Simulation summary

Fe4MoV5 (#123) / r2SCAN / zz component of the Mo electric-field-gradient tensor in its principal axis system: 5.19 ×10²¹ V/m² / η_Q(Mo): 0.00 / Mo quadrupolar coupling magnitude: 2.76 MHz / Mo NQR frequency ν_NQR (highest line): 0.828 MHz
Ga2CuAsSe2 (#119), holes in the valence band / HSE06 with spin–orbit coupling / maximum power factor divided by relaxation time at 300 K: 8.8 ×10¹⁰ W/(m K² s) / maximum power factor divided by relaxation time at 600 K: 29 ×10¹⁰ W/(m K² s) / maximum power factor divided by relaxation time at 900 K: 53 ×10¹⁰ W/(m K² s)
KLuW2O8 (C2/c), neutral O vacancy (site 4 of 4), 24-atom cell, from the pure elements / PBEsol / ΔE_f: 5.68 eV
β-Al1.25In0.5Ga0.25O3/β-Al0.5Ga1.5O3 interface (substrate: β-Al1.25In0.5Ga0.25O3(010)) / a dielectric-dependent hybrid with spin–orbit coupling / conduction-band edge of the second layer above that of the first layer: 0.041 eV / calculated bandgap of the first layer: 5.591 eV / calculated bandgap of the second layer: 5.400 eV
4H-lead diiodide / r²SCAN+rVV10 shifted to the HSE06 gap / threshold energy for direct absorption of 1 per micrometer: 3.27 eV / calculated absorption threshold measured from the band-gap energy: 0.33 eV / threshold energy for direct absorption of 10 per micrometer: 3.69 eV / coefficient of direct absorption for 589 nm light: 0.00 per μm / ideal solar conversion efficiency of a 0.5 micron thick PV cell without phonon-assisted absorption: 3.0 %
Ag2AsCl5 (#1) / r²SCAN+rVV10 / minimum arsenic–chlorine bond distance d_min: 2.20 angstrom / minimum silver–chlorine bond distance d_min: 2.50 angstrom
C20H10N4O2 (P-1) / r²SCAN+rVV10 / bulk-to-shear modulus ratio: 2.37 / longitudinal elastic wave velocity (v_l): 4.19 km s⁻¹ / transverse sound velocity: 2.18 km s⁻¹ / Debye-averaged speed of sound: 2.44 km s⁻¹ / Debye characteristic temperature: 340 K / glass limit of κ_lat: 1.0 W/m·K
TmLaO3 (#62), La interstitial (La_i) / HSE06 (remark: further charges may be stable; 4f levels left out) / trap level E_t − E_v (+3/+1): 4.41 eV / trap depth E_c − E_t (+3/+1): 2.04 eV / trap level E_t − E_v (+1/0): 4.47 eV / trap depth E_c − E_t (+1/0): 1.98 eV / trap level E_t − E_v (0/-1): 4.70 eV / trap depth E_c − E_t (0/-1): 1.75 eV
Zn3Pt2Y (#191) / r2SCAN / spectral width of the indefinite-permittivity range: 0.00 eV / mean imaginary part of the interband dielectric function from 800 to 2500 nm: 25
Dy4Si2O7S3 (#141) / r2SCAN / m*_DOS (electrons): 1.6 mₑ / effective density of states for electrons at T = 300 K: 5.2e+19 per cm³ / energy separation to the next conduction band: 0.20 eV / hole mass: 3.7 mₑ / m_h* (DOS): 2.6 mₑ / effective DOS N_v (T = 300 K): 1e+20 per cm³
La5Ge2C2 (#55), (0 1 0) surface, La termination above Ge / r2SCAN / WF: 2.18 eV
Tl3NpSb2Se6 (C2/m) / r²SCAN+rVV10 / distance to the convex hull: 8 meV per atom / cohesive energy per atom: 3.52 eV atom⁻¹ / density ρ: 7.50 g/cc / energy of formation including the spin-orbit interaction: -0.654 eV atom⁻¹
Ag2SeBr8 (#2) / r²SCAN+rVV10 / conduction-band effective mass at 13° from [11−1]: 0.33 mₑ / conduction-band effective mass at 18° from [1−1−1]: 1.9 mₑ / conduction-band effective mass at 8° from [101]: 3.5 mₑ
IrHg2F8 (#12) / r2SCAN / formation energy per atom: -1.64 eV atom⁻¹
KCuCO3F (#26) / r²SCAN+U / distance to the convex hull: 0.0 meV per atom / density ρ: 3.36 g/cc
SnCrO4 (#14), 300 K / r²SCAN+U / frequency at 50% cumulative lattice thermal conductivity: 85 cm^-1 / frequency at 90% cumulative lattice thermal conductivity: 230 cm^-1
HfZr2S6 (C2/m), at 300 K / r²SCAN+rVV10 / frequency ω at which the normalized cumulative κ_L of 100 nm grains reaches 50%: 63 cm^-1 / frequency ω at which the normalized cumulative κ_L of 100 nm grains reaches 90%: 156 cm^-1
defect chalcopyrite CdGa2Te4 (I-4), holes / HSE06 with spin–orbit coupling / maximum power factor divided by relaxation time at 300 K with a Seebeck coefficient magnitude of at least 100 μV/K: 5.7 ×10¹⁰ W/(m K² s)
AlNi5Fe (#123) / LDA (remark: not the ground state) / magnetic moment: 0.00 μB per atom
fayalite (ferrous orthosilicate), 300 K / r²SCAN+U / lattice thermal conductivity along the a axis: 2.1 W/m·K / κ_lat (b axis): 5.2 W/m·K / lattice thermal conductivity along [001]: 4.7 W/m·K; vs observed: thermal conductivity = 3.16 W/(m K) (fayalite, 293 K), thermal conductivity = 3 W/(m K) (polycrystal, 94% dense, 295 K, quoted from Takeda et al.)
Co2V4N (#227) / r2SCAN / minimum vanadium–nitrogen bond distance d_min: 2.01 angstrom / minimum vanadium–cobalt bond distance d_min: 2.33 angstrom
SrRuO4 (I41/amd) / r2SCAN / splitting between the top valence band and the next same-spin band: 0.00 eV
α-quartz SiO2 (P3221), B on Si's site next to N on O's site / PBE0 (remark: B_Si–N_O(+3) may not be converged; B_Si–N_O(+2) has rearranged away from the named sites; the host may rearrange around B_Si–N_O(+2); the host may rearrange around B_Si–N_O(+3)) / trap level E_t − E_v (+3/+2): 0.54 eV
Hf5Co6Al (Immm) / r²SCAN with spin–orbit coupling / spin magnetization: 0.32 T
Hg2SbBr (#51) / r²SCAN+rVV10 / average net Bader charge per Hg atom: 0.15 e / average net Bader charge per Sb atom: 0.26 e / average net Bader charge per Br atom: -0.55 e
V6PdSn (Pm-3) / r2SCAN / density of states at the Fermi energy including spin-orbit interaction: 1.16 per eV per atom
Cmc21 Ge2ON2(110) on Fdd2 Ag2O3(010) / r²SCAN+rVV10 / work of separation per unit area: 2.22 J/m² / shortest interfacial contact distance: 1.32 angstrom / interface dipole: -0.50 eV
Hf2O (Pnnm) / r2SCAN / zz component of the Hf electric-field-gradient tensor in its principal axis system: 7.68 ×10²¹ V/m² / η_Q(Hf): 0.78 / Hf quadrupolar coupling magnitude: 626 MHz / Hf NQR frequency ν_NQR (highest line): 126 MHz / zz component of the O electric-field-gradient tensor in its principal axis system: 1.11 ×10²¹ V/m² / η_Q(O): 0.65
Cs2GeSe4 (#12), holes in the valence band / r²SCAN with spin–orbit coupling / thermoelectric power at 300 K and a carrier density of 1e+18 cm⁻³: 559 μV/K / thermoelectric power at 300 K and a carrier density of 1e+19 cm⁻³: 362 μV/K / thermoelectric power at 300 K and a carrier density of 1e+20 cm⁻³: 175 μV/K / thermoelectric power at 300 K and a carrier density of 1e+21 cm⁻³: 27 μV/K
NiLi2P2S6 (#149) / r2SCAN / zz component of the Ni electric-field-gradient tensor in its principal axis system: 0.69 ×10²¹ V/m² / η_Q(Ni): 0.00 / Ni quadrupolar coupling magnitude: 2.69 MHz / Ni NQR frequency ν_NQR (highest line): 1.35 MHz / zz component of the P electric-field-gradient tensor in its principal axis system: -0.87 ×10²¹ V/m² / η_Q(P): 0.00
Pnnm CaBr2(010) on P213 FeSi(100) / r²SCAN+rVV10 with HSE06 band edges / valence-band edge of the film above that of the substrate: -2.80 eV / conduction-band edge of the film above that of the substrate: 1.63 eV
In4CdP4Se (#160), P monovacancy (V_P), 3a position with (x, y, z) = (0, 0, 0.05) / r²SCAN+rVV10 with HSE06 band edges (remark: further charges may be stable) / zero-phonon transition energy for electron capture by the q = +3 defect: 0.83 eV / reorganization energy for electron capture by the q = +3 defect: 0.44 eV / average phonon energy for electron capture in charge state +3: 13 meV / S (Huang–Rhys, lower bound) for e⁻ capture at q = +3: 33.8 / classical barrier height E_b for radiationless electron capture at defect charge +3: 0.09 eV / vertical emission energy for radiative electron capture by the +3 state: 0.39 eV